tetragonal AgSr₂LiO₄ in No. 123
functional: vdW-DF-C09
volume per atom: 13.8 Å^3/atom

tetragonal Pd₂CuF₆ in No. 136
functional: r²SCAN
net magnetization: 0.00 Bohr magnetons per atom

orthorhombic CdSbAs in No. 33, temperature: 300
functional: Boltzmann equation in PET-MAD, on a structure that the potential relaxed and DFT didn't
mean lattice thermal conductivity κ_L at 300 K (BTE, machine learning potential): 2.54 W m⁻¹ K⁻¹
BTE-calculated κ_latt in the direction of easiest heat flow at 300 K (ML interatomic potential): 2.79 W m⁻¹ K⁻¹
lattice thermal conductivity along the least conductive direction at 300 K (BTE, machine-learned potential): 2.39 W m⁻¹ K⁻¹
κ_L,max/κ_L,min at 300 K (MLIP, BTE): 1.17
directionally averaged lattice thermal conductivity κ_L of the isotopically pure crystal at 300 K from the phonon BTE with an ML potential: 2.55 W m⁻¹ K⁻¹
average phonon linewidth as a percentage of frequency at 300 K from a BTE calculation with a machine learning potential (MLP): 2.03 %

tetragonal GaIn₂Ag in No. 123
functional: r²SCAN
bare conduction-electron plasma energy E_p: 8.81 eV
unscreened plasma energy (minimum over polarisation directions): 7.31 eV
lowest bulk plasmon energy: 11.57 eV
−ε_1/ε_2 at 633 nm: 1.7
solar-weighted absorptance of an optically thick sample: 13 %
light transmittance τ_v of a 10 nm layer: 13 %

triclinic C₂₀H₂₄BrNO₃ in No. 1
functional: r²SCAN+rVV10
principal component of the electric field gradient at the nitrogen site: -6.65 ×10²¹ V/m²
N-site field-gradient asymmetry parameter: 0.26
magnitude of C_Q(N): 3.29 MHz
highest pure quadrupole resonance frequency of nitrogen: 2.68 MHz
principal component of the electric field gradient at the bromine site: 73.0 ×10²¹ V/m²
Br-site field-gradient asymmetry parameter: 0.12

CdI2 in R-3m
functional: r²SCAN+rVV10
length of lattice vector a: 4.248 Å
unit-cell parameter c: 20.74 Å
density: 5.630 g cm⁻³
average nearest-neighbor distance: 2.995 Å
mean bond length at the Cd site for 6-fold coordination: 2.995 Å
experiment: CdI2 (phase not stated): density 5.7 g/cm³ (298 K)

BaScIrO6 in P312
functional: MACE-MPA-0 (machine-learned potential)
volume per atom: 16.3 Å^3/atom

tetragonal NiCoZr₆ in No. 139
functional: r²SCAN
imaginary part of the dielectric constant due to interband transitions at 3 eV: 15
imaginary part of the dielectric constant due to interband transitions at 5 eV: 9.3

trigonal ordered W₀.₅Mo₀.₅S₂ in No. 164, point defect Moᵢ
functional: r²SCAN+rVV10 with HSE06 band edges
number of unpaired electrons (q = +2): 2
number of unpaired electrons (q = +1): 1
number of unpaired electrons (q = 0): 0.00

rhombohedral PuSc₃S₄ in No. 166
functional: r²SCAN
perceptual lightness L*: 79
a*: -1
b* coordinate in CIELAB colour space: 26
metric chroma C*_ab: 26

orthorhombic InSbS₃ in No. 62, substitutional vanadium on the In site, in the growth that favours it most
functional: r²SCAN+rVV10 with HSE06 band edges
formation energy E_f of the defect with charge +2 for a Fermi level at the top of the valence band: -0.89 eV
formation energy E_f of the defect with charge +1 for a Fermi level at the top of the valence band: -0.33 eV
formation energy E_f of the defect with charge 0 for a Fermi level at the top of the valence band: 0.42 eV
formation energy E_f of the defect with charge -1 for a Fermi level at the top of the valence band: 1.96 eV

triclinic Hf₃Gd₄O₁₂ in No. 2, at 600 K
functional: r²SCAN
cutoff frequency for 50% of the phonon heat transport in 100 nm grains: 65 cm-1
cutoff frequency for 90% of the phonon heat transport in 100 nm grains: 173 cm-1

tetragonal ScGeSbO₆ in No. 102, point defect N(O), site 4c at 0.18 0.18 0.49
functional: r²SCAN with HSE06 band edges
zero-phonon energy for hole capture at a centre of charge -1: 2.15 eV
lattice reorganization energy λ (h⁺ capture, initial q = -1): 0.95 eV
average vibrational quantum for hole capture by a center of charge -1: 61 meV
lower bound to the Huang-Rhys S factor for hole capture at a centre in charge state -1: 15.6
classical hole capture barrier (q = -1): 0.38 eV
peak photon energy emitted if hole capture by the -1 charge state is radiative: 1.20 eV

tetragonal ZnCdMg₂O₄ in No. 121, point defect Hᵢ, in the growth that favours it most
functional: r²SCAN with HSE06 band edges
formation energy E_f of the defect with charge +1 for a Fermi level at the top of the valence band: -1.33 eV
formation energy E_f of the defect with charge 0 for a Fermi level at the top of the valence band: 1.58 eV

cubic ordered Ga₀.₂₅Al₀.₇₅As in No. 215, holes
functional: HSE06+SOC
Seebeck coefficient S at T = 900 K and doping concentration 1e+18 cm⁻³: 664 μV/K
Seebeck coefficient S at T = 900 K and doping concentration 1e+19 cm⁻³: 466 μV/K
Seebeck coefficient S at T = 900 K and doping concentration 1e+20 cm⁻³: 276 μV/K
Seebeck coefficient S at T = 900 K and doping concentration 1e+21 cm⁻³: 124 μV/K

cubic iridium triantimonide in No. 204, -0.8% biaxial strain in the (111) plane
functional: PBEsol
volume per atom: 24.7 Å^3/atom
experiment: unstrained IrSb3 (Im-3): volume 24.76 Å³/atom (diffraction)

NdTe2Se in Cmcm
functional: r²SCAN+rVV10
spectral width of the indefinite-permittivity range: 2.03 eV
mean imaginary part of the interband dielectric function from 800 to 2500 nm: 9.6

SrZrSb in I4/mmm, +2.4% biaxial strain in the (001) plane
functional: LDA
volume per atom: 28.4 Å^3/atom

triclinic CdKGeAs₂ in No. 2
functional: r²SCAN+rVV10 shifted to the HSE06 gap
computed optical absorption onset relative to E_g: 0.28 eV
absorption threshold for vertical transitions at α = 10 μm⁻¹: 2.08 eV
direct absorption coefficient at 589 nm: 11 per μm
maximum theoretical PV efficiency for a 0.5-micrometer-thick absorber (direct absorption only): 23.9 %

orthorhombic Ti₂HfN₂ in No. 71
functional: PBEsol
computed energy gap: 0.00 eV

orthorhombic lanthanum titanium trioxide
functional: r²SCAN+DMFT at 600 K with a fixed double counting
magnetic-ion character at the poorer band edge in DMFT, set to 0 if gapless or if a wide band determines the gap: 0.00 %

monoclinic Sn₂Ti₈Te in No. 12
functional: r²SCAN
computed E_gap with SO coupling: 0.00 eV

tetragonal HfCaLi₂F₈ in No. 82
functional: r²SCAN
remark: signs depend on the cell's orientation
r51 (electronic contribution): 0.13 pm/V
r13 (electronic contribution): 0.13 pm/V
r63 (electronic contribution): 0.05 pm/V
r41 (electronic contribution): 0.05 pm/V

triclinic Cr₃Mg₂O₈ in No. 2
functional: r²SCAN+U
elastic modulus c24: 30.9 GPa
elastic modulus c25: -8.9 GPa
elastic modulus c26: -13.9 GPa
elastic modulus c34: -29.7 GPa
elastic modulus c35: 11.7 GPa
elastic modulus c36: 10.8 GPa

amorphous Si81Al19 oxide
functional: r²SCAN+rVV10
remark: a learned potential made the glass
density: 2.30 g cm⁻³

tetragonal AuPd₅Ge in No. 123
functional: r²SCAN
real permittivity ε′ at 633 nm: -7.4
absorptive part ε_2 of the complex permittivity for 633 nm light: 17

rhombohedral UHgCa₂S₆ in No. 146
functional: r²SCAN+rVV10 shifted to the HSE06 gap
refractive index extrapolated to infinite wavelength: 2.46
electronic contribution to the dielectric constant: 6.04
real refractive index (589 nm): 2.71
optical anisotropy Δn in the long-wavelength limit: 0.184
birefringence value (Δn) at λ = 589 nm: 0.257
absorption threshold for vertical transitions at α = 1 μm⁻¹: 2.61 eV

orthorhombic BeNd₂O₄ in No. 33
functional: HSE06
remark: 4f levels left out
computed energy gap: 5.04 eV

MgAs2 in I4122, +3.6% shear strain between [110] and [001]
functional: PBEsol
E_strain: 2.149 meV per atom
shear component of the stress tensor: 0.811 GPa

monoclinic lead monoselenide in No. 8
functional: r²SCAN+rVV10
effective mass of electrons: 0.31 m0
experiment: PbSe (Fm-3m): electron mass 0.07 m_e (300 K)

orthorhombic Ni₅LaSi₃ in No. 63
functional: r²SCAN
perceptual lightness L*: 78
a*: -1
b* coordinate in CIELAB colour space: 7
metric chroma C*_ab: 7

hexagonal In₃Rh₂NiY₃ in No. 189
functional: r²SCAN
D(E_F): 0.55 per eV per atom